Task: estimate the PET-OMat-S (machine-learned potential) result for Hf$_{3}$Sn in Pm$\bar{3}$n (remark: without LO-TO splitting).
Answer: ω$_{max}$(Γ) 202 cm⁻¹

Task: estimate the r2SCAN+rVV10 result for F-43m InSb(110) on Pnna GeAsSe(001).
Answer: ideal work of separation 0.183 J m-2, shortest nearest-neighbor distance across the interface 3.45 Å and interfacial dipole -0.0610 eV

Q: What does r2SCAN+rVV10 give for the (11-2) surface of PaCl5 in C2/c?
A: The surface energy σ is 0.16 J m-2.

Task: estimate the HSE06+D3 result for triclinic TlSbS$_{2}$.
Answer: volume 25.4 Å³ per atom
Measurements on it find a volume of 26.66 Å³/atom (diffraction).

Task: estimate the r2SCAN+SOC result for MgGeSe$_{2}$ in P$\bar{3}$m1 (remark: The undoped crystal's own electrons and holes change the coefficient by 10 μV/K or more up to 10¹⁸ per cm³ at 900 K, and the second set's often at heavier doping and lower temperature too. Those values hang on the gap, and on giving electrons and holes the same relaxation time. r2SCAN usually makes a gap too narrow. HSE06 gives these bands a gap of 1.33 eV).
Answer: intrinsic thermopower at 600 K -454 μV/K and intrinsic thermopower at 900 K -300 μV/K

Q: What does r2SCAN with HSE06 band edges give for a V$_{\mathrm{N}}$ center in CdGeN$_{2}$ in I$\bar{4}$2d?
A: The number of singly occupied orbitals in the +3 charge state is 0.00, the number of singly occupied orbitals in the +2 charge state is 1 and the number of singly occupied orbitals in the +1 charge state is 0.00.

Q: What does r2SCAN+rVV10 give for Ga$_{2}$NpF$_{6}$ in P$\bar{3}$m1?
A: The valence-band hole effective mass within the ab plane is 0.77 m0 and the hole effective mass along c is 5.0 m0.

Q: What does r2SCAN+rVV10 with HSE06 band edges give for a rhombohedral Al$_{2}$O$_{3}$(01$\bar{1}$2)/ScAlN$_{2}$(110) [wurtzite (10-10)] stack, lattice match 3?
A: The hole barrier from Al$_{2}$O$_{3}$ into ScAlN$_{2}$ is -1.90 eV and the electron barrier from ScAlN$_{2}$ into Al$_{2}$O$_{3}$ is 2.08 eV.

Q: What does r²SCAN give for Ni$_{5}$Ir$_{3}$ in Cmmm?
A: The C$_{44}$ is 135 GPa, the C$_{55}$ is 167 GPa and the C$_{66}$ is 180 GPa.

Task: estimate the r2SCAN with HSE06 band edges result for crystalline IrW/Al$_{2}$O$_{3}$ (remark: a learned potential made the glass; doubtful).
Answer: p-type barrier height 3.647 eV

Task: estimate the r²SCAN result for HgCrIO$_{6}$ in P312.
Answer: valence-band hole effective mass within the ab plane 4.7 m0 and hole effective mass along c 10 m0

Q: What does r2SCAN with HSE06 band edges give for a V$_{\mathrm{La}}$ center in La$_{3}$AgO$_{6}$ in P2/m (Wyck. 2n, x/a = 0.39, y/b = 0.5, z/c = 0.23) (remark: further charges may be stable)?
A: The number of singly occupied orbitals in the +1 charge state is 2, the number of singly occupied orbitals in the 0 charge state is 1, the number of singly occupied orbitals in the -1 charge state is 0.00 and the number of singly occupied orbitals in the -3 charge state is 0.00.

Q: What does r²SCAN give for LiMoO$_{2}$(PO$_{4}$) in P2$_{1}$/c?
A: The C$_{11}$ is 225 GPa, the C$_{12}$ is 25.3 GPa, the C$_{13}$ is 41.5 GPa, the C$_{22}$ is 73.2 GPa, the C$_{23}$ is 26.4 GPa and the C$_{33}$ is 111 GPa.

Task: estimate the r2SCAN+rVV10 result for W$_{2}$MoS$_{6}$ in P3m1.
Answer: minimum molybdenum–sulfur bond distance d$_{min}$ 2.40 Å and minimum tungsten–sulfur bond distance d$_{min}$ 2.41 Å

Q: What does PBEsol+D3(BJ) give for Cu2ZnGeS2Te2 in #5?
A: The volume is 21.6 Å³ per atom.

Q: What does r2SCAN on a learned potential's paths give for migration of the Ag vacancy in AgPO$_{3}$ in P2$_{1}$/c (ion charge: 1, path: the easiest)?
A: The migration energy barrier is 0.49 eV.